{"formula": "Na₂PuBr₂Cl₄", "sg": "C2/m, no. 12", "xc": "HSE06 hybrid DFT", "computed least direct gap [eV]": 1.98}
{"formula": "praseodymium calcium oxyborate (Ca₄PrO(BO₃)₃)", "sg": "Cm, no. 8", "xc": "r2SCAN+D3", "remark": "4f levels left out", "computed least direct gap [eV]": 5.05}
{"formula": "KNaB₁₂H₁₂", "sg": "P1, no. 1", "xc": "HSE06 hybrid DFT", "computed least direct gap [eV]": 6.52, "computed band gap with spin-orbit coupling [eV]": 6.48}
{"formula": "Rb₂GeOSeS", "sg": "C2/m, no. 12", "xc": "r2SCAN+rVV10", "computed least direct gap [eV]": 3.09}
{"formula": "GeAtBr", "sg": "P3m1, no. 156", "xc": "HSE06 hybrid DFT", "computed least direct gap [eV]": 2.39, "computed band gap with spin-orbit coupling [eV]": 1.78, "computed least direct gap with spin-orbit coupling [eV]": 1.82}
{"formula": "MgZnO2", "sg": "R-3m", "experiment": "MgZnO2 (alloy, P63mc): band gap 4.5 eV (film)", "xc": "r2SCAN meta-GGA", "computed least direct gap [eV]": 2.96}
{"formula": "CaFe₃(CO₃)₄", "sg": "R3, no. 146", "xc": "r2SCAN+U", "computed least direct gap [eV]": 3.16}
{"formula": "KSrCaNF₂", "sg": "R3m, no. 160", "xc": "HSE06 hybrid DFT", "computed least direct gap [eV]": 2.84, "computed band gap with spin-orbit coupling [eV]": 2.71}
{"formula": "NiGa₁₂O₁₉", "sg": "P1, no. 1", "xc": "HSE06 hybrid DFT", "computed least direct gap [eV]": 3.40, "computed band gap with spin-orbit coupling [eV]": 3.34}
{"formula": "zincblende cadmium selenide", "experiment": "band gap 1.7 eV (zincblende, 300 K), band gap 1.7 eV (sphalerite, 300 K, direct), density 5.674 g/cm³ (sphalerite)", "xc": "HSE06+D3", "computed least direct gap [eV]": 1.58, "computed band gap with spin-orbit coupling [eV]": 1.45, "density [g/cm³]": 5.73, "energy above competing phases [meV/atom]": -348}
{"formula": "Ca₂Y₃Si₃O₁₃", "sg": "P6₃/m, no. 176", "xc": "HSE06 hybrid DFT", "computed least direct gap [eV]": 1.48}
{"formula": "K₂Co₃(SO₄)₃(OH)₂·2H₂O", "sg": "Cmc2₁, no. 36", "xc": "HSE06 hybrid DFT", "computed least direct gap [eV]": 4.86}
{"formula": "FrBe₂F₅", "sg": "C2, no. 5", "xc": "r2SCAN meta-GGA", "computed least direct gap [eV]": 7.73, "computed band gap with spin-orbit coupling [eV]": 7.35, "computed least direct gap with spin-orbit coupling [eV]": 7.50}
{"formula": "α-magnesium bismuthide", "xc": "GW (G₀W₀@HSE06)", "computed least direct gap [eV]": 0.56, "quasiparticle weight at valence top": 0.76, "quasiparticle weight at conduction bottom": 0.76}
{"formula": "Rb₃KZn₂Sn₂", "sg": "Pm, no. 6", "xc": "HSE06 hybrid DFT", "computed least direct gap [eV]": 0.96, "computed band gap with spin-orbit coupling [eV]": 0.77, "computed least direct gap with spin-orbit coupling [eV]": 0.96}
{"formula": "tricobalt tetrasulfide (Co₃S₄)", "sg": "Fd3̄m, no. 227", "xc": "r2SCAN meta-GGA", "computed least direct gap [eV]": 0.62}